First-principles data

crystal, symmetry, case, method, remark, theoretical electronic band gap [eV], measured
AlNaS₂, No. 122, -, HSE, -, 4.8, -
ordered Ga₀.₂₅In₀.₇₅N, No. 166, -, r²SCAN, -, 0.7, -
C18H16S2, P21/c, -, SCC-DFTB+LJ (tight binding), -, 2.7, -
TcYO₄Br, No. 12, -, HSE, -, 1.5, -
Ga₂Zn₃Se₆, No. 156, -, HSE, -, 0.0, -
CdTbTlCl₆, No. 163, -, HSE, 4f levels left out, 4.7, -
ordered In₀.₄Al₀.₆As₀.₆P₀.₄, No. 160, "+1% biaxial strain parallel to (0001), zero out-of-plane strain", WC, -, 1.2, -
Ga₂Pb₂S₅, No. 61, -, HSE, -, 2.5, -
CsTlIn2ICl3, Pm, -, HSE12, -, 3.2, -
PtSn₃S₃Se₅, No. 156, -, PBEsol+SOC, -, 0.2, -
AgCu₄P₃O₁₂, No. 15, -, r2SCAN+U, -, 1.4, -
Np₂Te₅, No. 137, +0.5% uniaxial deformation along [110], HSE, -, 0.0, -
HgRb₂F₆, No. 225, -, HSE, -, 2.4, -
In₂NP, No. 156, -0.75% biaxial strain parallel to (0001), HSEsol, -, 0.0, -
Pd2In3, P-3m1, -1% uniaxial strain along [11-20], HSE, -, 0.0, -
filled skutterudite CeFe4P12, Im-3, -, rVV10, -, 0.4, "band gap 0.13 eV (filled skutterudite, single crystal, fit to activated behaviour)"
RuV, No. 65, -, HISS, -, 0.0, "RuV (CsCl type, Pm-3m): band gap 0 eV (a metal, no gap)"
BiSrO₂F, No. 11, -, HSE, -, 3.8, -
ScIn2GaN4, C2/m, "+3% biaxial strain in the (010) plane, other dimensions held", DD-RSH-CAM, -, 1.4, -
antifluorite Mg₂Ge, -, -, B3LYP, -, 1.2, "band gap 0.55 eV (polycrystal, thermal gap, extrapolated to 0 K)"
In₂Sc₄O₉, No. 165, -, evGW0, -, 6.1, -
ordered Si₀.₅Ge₀.₅, No. 156, -, HSE, -, 1.0, "Si0.5Ge0.5 (alloy, amorphous): optical gap 1.43 eV (film, hydrogenated a-Si,Ge:H, about 50 at.% Ge, magnetron sputtered, Tauc plot)"
NbSbP₂O₁₀, No. 99, -, HSE, -, 3.2, -
CdHg6Te7, R3m, on the lattice of MgHg6Te7, r2SCAN+D4, -, 0.0, -